Simulation summary

Formula & Symmetry & System & Theory & E_f [eV per atom] & experiment \\
\hline
TaWVRu & F-43m & - & MACE-MPA-0 (machine-learned potential) & -0.12 & - \\
MnCl2 & P-3m1, No. 164 & - & r2SCAN+rVV10 & -1.67 & MnCl2 (R-3m): formation enthalpy = -482.4 kJ/mol (298 K) \\
Mg3Zn3Sb4 & P3m1, No. 156 & - & r2SCAN & -0.27 & - \\
Tl3SI & R3c & - & r2SCAN+rVV10 & -0.38 & - \\
ScPb3S4 & Pm-3m, No. 221 & - & PET-OMAD-S (machine-learned potential) & -0.76 & - \\
Li2CdGe & Pmmn, No. 59 & - & r2SCAN & -0.28 & - \\
RuAl & P-6m2, No. 187 & - & LDA & -0.46 & RuAl (Pm-3m): formation enthalpy = -0.643 eV per atom (by direct synthesis calorimetry) \\
GeSc2TiO6 & R3 & - & LDA & -3.21 & - \\
Y2Mg4Ga2Si & Pmc21, No. 26 & - & r2SCAN & -0.45 & - \\
NaIn2 & P63/mmc, No. 194 & - & r2SCAN & -0.23 & - \\
magnesite (MgCO3) & - & - & PBE & -2.04 & formation enthalpy = -1095.8 kJ/mol (magnesite, 298.15 K) \\
CuGe2N3 & Cmc21, No. 36 & - & HSE06 & 0.02 & - \\
Ti2CSi & Imm2 & - & PBEsol & -0.50 & - \\
NaYSi2N4 & I-4, No. 82 & - & r2SCAN & -1.34 & - \\
Be2Al4BC3 & R-3m & - & r2SCAN & -0.10 & - \\
ZrPtBe2 & Cmcm, No. 63 & ISPIN = 1 & r2SCAN & -0.62 & - \\
Ti3Te & Pm-3m & - & r2SCAN & -0.33 & - \\
Ac2ZnO4 & I4/mmm, No. 139 & - & HSE06 & -2.79 & - \\
VTaC2 & P-6m2 & - & AM05 & -0.34 & - \\
chalcopyrite InAlAs2 & I-42d & - & r2SCAN+rVV10 & -0.48 & - \\
TaOI2 & C2/m & - & r2SCAN+rVV10 & -1.47 & - \\
NaLuSi & F-43m, No. 216 & - & r2SCAN & -0.23 & - \\
Lu2Ru2Rh15 & R-3m, No. 166 & - & r2SCAN & -0.10 & - \\
HfW2N & P4/nmm, No. 129 & - & r2SCAN & -0.89 & - \\